Simulation summary

crystal & symmetry & system & method & result & measured \\
\hline
SrRhGeSi$_{2}$ & I4mm & - & DFT (r2SCAN) & electric field gradient V$_{zz}$ at Sr 1.28 ×10²¹ V/m²; electric field gradient asymmetry η at the strontium nucleus 0.00; unsigned quadrupole coupling constant (QCC) of Sr 9.42 MHz; highest Sr NQR frequency 1.57 MHz; electric field gradient V$_{zz}$ at Rh -1.79 ×10²¹ V/m²; electric field gradient asymmetry η at the rhodium nucleus 0.00 & - \\
(100)-oriented BaTiNiAs$_{2}$ surface & I-4m2 & 10.0 Å thick film & DFT (r2SCAN) & work function 3.75 eV & - \\
La$_{3}$Ni$_{9}$Si$_{2}$ & Immm & - & DFT (r2SCAN) & energy width ΔE of the hyperbolic window 0.00 eV; mean imaginary part of the interband dielectric function from 800 to 2500 nm 43 & - \\
La$_{3}$PTe$_{2}$ & C2/c & - & r²SCAN+rVV10 & ratio of absorption cross-section to particle volume for a small sphere suspended in water at wavelengths of 400 to 700 nm 8.4 μm²/μm³; ratio of absorption cross-section to particle volume for a small sphere suspended in water at wavelengths of 700 to 1350 nm 23 μm²/μm³ & - \\
Li2FeF4 & Fdd2 & - & r²SCAN+U & elastic shear modulus 25 GPa; tensile modulus 67 GPa & - \\
Ba$_{6}$NSe$_{2}$I$_{3}$ & C2/m & - & r²SCAN+rVV10 & Ba-5d N(E$_{F}$) per eV per Ba atom 0.82; N-2p N(E$_{F}$) per eV per N atom 0.033; Se-4p N(E$_{F}$) per eV per Se atom 0.044; I-5p N(E$_{F}$) per eV per I atom 0.040 & - \\
Na$_{2}$U$_{2}$O$_{5}$F$_{2}$ & I4/mmm & - & r²SCAN+U & m$_{e}$* 9.10 m₀ & - \\
C40 CrSi$_{2}$ & P6$_{2}$22 & - & PBE0 & computed VBM–CBM gap 2.07 eV & band gap = 0.35 eV \\
Cs2IrBr6 & Fm-3m & - & hybrid DFT (HSE06) & magnitude of the largest Ir magnetic moment within atomic spheres 0.65 μB & - \\
LiLaTe$_{2}$ & R-3m & - & PBEsol+D3 & m$_{e}$* 0.33 m₀ & - \\
CdZn4Te4Se & Imm2 & interstitial H & r²SCAN+rVV10 with HSE06 band edges & (+/-) defect level above the top of the valence band 1.03 eV; (+/-) defect level below the bottom of the conduction band 1.00 eV & - \\
BaCaGa4O8 & Imm2 & Ca on Ba's site & r²SCAN with HSE06 band edges & zero-phonon line (ZPL) for electron capture at q = +1 3.71 eV; reorganization energy for electron capture by the q = +1 defect 1.60 eV; avg. phonon energy (e⁻ capture at q = +1) 49 meV; Huang–Rhys factor S (lower bound, electron capture, q = +1) 32.3; classical barrier for nonradiative electron capture in the +1 charge state 0.70 eV; luminescence peak if a centre of charge +1 captures an electron radiatively 2.11 eV & - \\
V$_{5}$Ir & Cmmm & - & DFT (r2SCAN) & mean atomic volume 13.3 Å^3/atom & - \\
La21Mn8C12Sb7 & Fm-3m & (110) surface, ending in 2 Sb over 2 La and 4 La & DFT (r2SCAN) & surface formation energy 1.01 J m-2 & - \\
rhombohedral Sb$_{2}$Te$_{3}$ & R-3m & neutral tellurium vacancy, Wyckoff 6c, x = 0, y = 0, z = 0.21, tellurium-rich & r²SCAN+rVV10 & defect formation enthalpy ΔH$_{f}$ 1.60 eV & - \\
Rb$_{2}$MgMnF$_{6}$ & Fm-3m & ferromagnetic order & MS2 & largest atomic spin magnetic moment 4.493 μB & - \\